Crystal	Space group	System	experiment	Functional	Remark	Result
cesium thallium trichloride	Fm-3m	-	CsTlCl3 (perovskite): optical gap 2.5 eV (approximate)	HSE	-	calculated VBM–CBM gap 1.7 eV
MoHf2N3	Immm	-	-	PET-OMat-S (machine-learned potential)	-	lowest q = 0 optical phonon frequency ν_opt (minus sign if imaginary) -133.5 cm^-1
(0 0 1)-oriented CoIrSi2 surface	P21	4.6 Å film	-	GGA-PBE	-	⟨dNN⟩ 2.333 Å; separation of the film's two opposite outermost atomic planes 2.883 Å; minimum distance between any two atoms 2.288 Å
fcc copper	-	-2.4% biaxial strain in the (001) plane	unstrained Cu (Fm-3m): volume 11.81 Å³/atom (diffraction)	GFN1-xTB (tight binding)	-	volume 14 Å3/atom
RuPd	P4/mmm	-	-	rSCAN	-	density of electronic states g(E) within roughly 0.4 eV on either side of the Fermi level 1.329 states/eV per atom
Heusler GaPd2Sc	-	-	-	r²SCAN	-	rms electron velocity at the Fermi level 6.86 10⁵ m/s
NiAs-type titanium arsenide	P63/mmc	-	-	MACE-MPA-0 (machine-learned potential)	-	E_f -0.9 eV/atom
monoclinic zirconium dioxide	-	-	-	GGA-PBE	doubtful	reciprocal of the direction-averaged inverse hole effective mass 2.570 m₀
pyrochlore In2Mn2O7	-	transition: Curie	Curie temperature 121 K (roughly, from the spontaneous magnetisation)	r2SCAN fit to orders, Monte Carlo	-	Curie temperature from energy mapping 98 K
manganese molybdate	I41/a	-	MnMoO4 (C2/m): formation enthalpy -284.8 kcal/mol (298 K, solution calorimetry)	r2SCAN+U+rVV10	-	E_f -2.0 eV/atom
MgZnO2	R-3m	-	-	r²SCAN	-	E_f -2.3 eV/atom
OsYSi	Pnma	-	-	r²SCAN	-	calculated density 9.51 g/cc; E_coh per atom 6.37 eV/atom; electronic DOS g(EF) 0.83 per eV per atom
Pd2Ni4Sc2B	P4/mmm	-	-	r²SCAN	-	E_f -0.6 eV/atom
MgSiI4	P2/c	-	-	r2SCAN+rVV10	-	volume 34 Å3/atom
Be4NaAs4	Cmmm	-	-	r2SCAN+rVV10	-	calculated density 3.59 g/cc; E_coh per atom 3.39 eV/atom; electronic DOS g(EF) 0.186 per eV per atom
(0 0 1)-oriented SmSCl surface	Pmmn	-	-	vdW-DF-cx	-	surface energy per unit area 0.1 J/m^2
rhodium oxyhydroxide	Pmn21	-	-	r²SCAN	-	calculated density 6.83 g/cc; energy relative to the most stable decomposition products -49 meV per atom; E_coh per atom 4.39 eV/atom
BiIn3Na	Cm	-	-	r2SCAN+rVV10	-	calculated density 7.13 g/cc; E_coh per atom 2.43 eV/atom; electronic DOS g(EF) 0.401 per eV per atom
SnThI6	P-31c	In_Sn	-	r2SCAN+rVV10	-	defect Huang-Rhys factor S 32.3; room-temperature emission bandwidth 0.37 eV
CdBi2KO6	P-1	-	-	r2SCAN+rVV10	-	E_f -1.2 eV/atom
Cd6S2SeTe3	Cm	-2% biaxial strain in the (001) plane	-	Stillinger-Weber (force field)	-	strain energy per atom 6.656 meV per atom; avg. in-plane stress (+ = tension) -1.837 GPa
AgSr2As2H	P3m1	-	-	r2SCAN with independent particles and r2SCAN's gap, where absorption reaches 1 per μm	-	optical absorption edge taken at α = 1 μm⁻¹ 0.33 eV
ZnPd(CN)4	P42/mcm	-	-	r²SCAN	-	ε_inf 2.59; frequency of the softest optical mode at the Brillouin-zone center 43 cm^-1; frequency of the highest optical mode at the Γ point (LO–TO splitting included) 2287 cm^-1
TiWTaC	P-6m2	-	-	WC	doubtful: it includes the strain energy of another functional's geometry	E_f -0.3 eV/atom
GaScYN3	P3m1	-	-	B3LYP	-	calculated VBM–CBM gap 2.3 eV
Mo2TiTa	P2/m	-	-	GGA-PBEsol	without LO-TO splitting	highest-frequency Γ mode without LO–TO splitting 273 cm^-1
Pt8V	I4/mmm	-	-	r2SCAN, from the optical spectrum	-	intraband plasma energy ħω_p 5.39 eV
ReW3B2	Fmm2	-	-	r²SCAN	-	compression modulus 361 GPa
ZnPtSi	F-43m	-	-	r2SCAN, for the best-conducting or the mean polarisation	-	first plasmon energy Ep (best-conducting or mean polarisation) 17.07 eV
BiHgO2I	Pnma	-	-	r2SCAN+rVV10	-	calculated density 7.99 g/cc; energy relative to the most stable decomposition products 23 meV per atom; E_coh per atom 2.94 eV/atom
B2 CuSc	-	-	-	GGA-PBEsol	-	density of electronic states g(E) within roughly 0.2 eV on either side of the Fermi level 0.669 states/eV per atom; mean Fermi speed 4.966 10⁵ m/s; G_VRH 43.64 GPa; Young's modulus E in the Hill approximation 114.0 GPa; c11 142.5 GPa; c12 76.14 GPa
NdSF	P4/nmm	-	-	r²SCAN	4f moments left out	magnetization M 0.0 μ_B/atom